Calculated properties

formula  symmetry  case  theory  remark  result  experimental value
Ga4PAs3  No. 156  -  HSE06  -  calculated band gap 1.50 eV  Ga4PAs3 (alloy, F-43m): band gap 1.72 eV (film, photoluminescence)
BaAg2MgV2O8  No. 147  holes in the valence band  HSE06+SOC  -  highest power factor over relaxation time (300 K) 31 ×10¹⁰ W/(m K² s); highest power factor over relaxation time (600 K) 36 ×10¹⁰ W/(m K² s); highest power factor over relaxation time (900 K) 35 ×10¹⁰ W/(m K² s)  -
Li6As2O6SeS  No. 146  -  MACE-MPA-0 (machine-learned potential)  doubtful: it relaxed to a cell whose proportions differ from the given one's by over 8%  volume 16.6 Å³ per atom  -
LaCu5Ga2  No. 71  -  r²SCAN  -  states at the Fermi level 0.42 per eV per atom  -